When cubic Pt3PbH in Pm-3m is calculated with r2SCAN+rVV10, the mass density is 18.48 g/cm^3, the cohesive energy of the solid is 4.68 eV atom⁻¹ and the total DOS at the Fermi energy is 1.126 per eV per atom.
When cubic ScMoTc2 in Fm-3m is calculated with DFT (r2SCAN), the ΔE_f is -0.19 eV atom⁻¹.
We ran hybrid DFT (HSE06) on AgSn3SbTe5 in R3m and found that its computed smallest valence-to-conduction band separation at the same k-point is 0.23 eV.
When hexagonal ThCo2Ni3 in P6/mmm (double counting: fixed, kelvin: 600) is calculated with PBEsol+DMFT at 600 K with a fixed double counting, paramagnetic, the DMFT spectral gap in the paramagnetic state is 0.0 eV, the ratio of the DMFT effective mass to the band mass is 1.8, the DMFT electronic specific heat coefficient per formula unit is 59.7 mJ/(mol K²), the largest long-lived local moment along one axis in paramagnetic DMFT is 0.6 Bohr magnetons and the largest DMFT instantaneous on-site magnetic moment (z component) is 1.52 Bohr magnetons.
We ran r2SCAN+U on Ba2CoMnO4 in P-1 and found that its largest atomic magnetic moment is 3.86 Bohr magnetons, its saturation magnetic polarisation J_s is 0.00 T and its FM stabilisation energy against the most favourable competing order is -94 meV per magnetic atom.
When rhombohedral NbRu in R-3m is calculated with DFT (r2SCAN), the density of states within about 0.2 eV of the Fermi energy is 1.175 states/eV per atom and the avg. Fermi velocity v_F is 4.455 10⁵ m/s.
When rhombohedral PbOsCl6 in R-3 is calculated with r2SCAN+rVV10, the modulus of rigidity is 13 GPa and the Young's modulus is 34 GPa.
We ran DFT (PBEsol) on the (010) surface of orthorhombic PbSnS2 in Amm2 (8.2 Å thick film) and found that its surface energy per unit area is 0.36 J m⁻².
We ran VASP (PBEsol) on ZnTe containing 10^19.42 P atoms/cm³, grown at 600 °C and anion richness 0.9 (0 = anion-poor, 1 = anion-rich) and found that its log10 of the free hole concentration p in cm⁻³ is 19.42, its acceptor ionization energy E_A is 0.0447 eV, its log10 of the compensating charge concentration in cm⁻³ is 12.43 and its dopant chemical potential relative to saturation is 0.147 eV.
We ran GW (G0W0@r2SCAN) on magnesite (MgCO3) in R-3c (start: r²SCAN) and found that its computed band gap is 9.14 eV.
When triclinic InHf2NbO8 in P1 is calculated with r2SCANh, the V/N is 11.5 Å3/atom.
We ran DFT (r2SCAN) on tetragonal AlBP2 in P-4m2 (5 GPa) and found that its V/N is 15.3 Å3/atom.
When hexagonal bismuth phosphide in P63mc is calculated with DFT (r2SCAN), the V/N is 28.2 Å3/atom.
We ran linear response in r2SCAN on tetragonal Nb4CoSi in P4/mcc and found that its electron-phonon coupling parameter λ_el-ph is 0.73.
We ran DFT (PBE) on C15 ZrV2 in Fd-3m and found that its incompressibility is 140 GPa. Experimentally, it has a bulk modulus of 135.1 GPa (resonant ultrasound spectroscopy).
We ran DFT (r2SCAN) on ScFe2Co3 in R3m and found that its V/N is 12.9 Å3/atom.